Simulation summary

[revPBE] xenotime HoPO4: formation energy = -2.86 eV per atom [experiment: formation enthalpy = -1972 kJ/mol (powder, 298.15 K, oxide-melt solution calorimetry)]
[optB86b-vdW] rhombohedral BiSb3Te6 (space group R3m, #160): formation energy = -0.14 eV per atom
[r2SCAN] orthorhombic NiCuAu (space group Cmcm, #63): formation energy = 0.05 eV per atom
[r2SCAN] LuTeCl (space group P4/nmm): formation energy = -1.86 eV per atom
[r2SCAN] tetragonal CaLaPd6 (space group P4mm, #99), ISPIN = 1: formation energy = -0.67 eV per atom
[PBEsol] hexagonal CaAuP (space group P63/mmc, #194): formation energy = -0.93 eV per atom
[r2SCAN] triclinic Fe3Rh2Ir6 (space group P-1, #2): formation energy = -0.09 eV per atom
[r2SCAN] hexagonal Ce7Ni3 (space group P63mc, #186): formation energy = -0.14 eV per atom
[r2SCAN] trigonal SrPdPtO6 (space group P312, #149): formation energy = -1.06 eV per atom
[r2SCAN] C15b AuBe5: formation energy = -0.09 eV per atom
[r2SCAN] monoclinic Cd6STe5 (space group C2/m, #12) (remark: doubtful: it includes the strain energy of another functional's geometry): formation energy = -0.41 eV per atom
[BLYP] tetragonal SrCu2O2 (space group I41/amd, #141): formation energy = -1.54 eV per atom